r2SCAN with HSE06 band edges run on Ba2O8Si3 in P2_1/c, nitrogen substituting for oxygen, 4e site at (0.5, 0.65, 0.71), most favorable growth conditions for the defect finished: defect formation energy ΔHD,q (q = +1, EF = EV) = 2.56 eV, defect formation energy ΔHD,q (q = 0, EF = EV) = 2.61 eV, defect formation energy ΔHD,q (q = -1, EF = EV) = 4.82 eV
r2SCAN run on CrSb2 in Pnnm finished: wavenumber shift per unit pressure of the highest-lying mode = 7.1 cm-1/GPa, Gruneisen parameter of the highest phonon mode = 1.80, γ_min for phonon modes with ω ≥ 50 cm-1 = 0.6, B = 67 GPa; vs experimental value: CrSb2 (I4/mcm): bulk modulus 77 GPa (synchrotron powder XRD in a diamond anvil cell)
r2SCAN run on In7Sc in Fm-3m finished: imaginary part of the interband dielectric function at 3 eV = 10, imaginary part of the interband dielectric function at 5 eV = 2.4
r2SCAN+U run on As2FeO6 in C2/m, absolute temperature 300 K finished: median speed of the phonons responsible for heat conduction along the hardest heat-flow direction = 2.4 km/s, median τph (heat carriers, lowest-κ direction) = 15 ps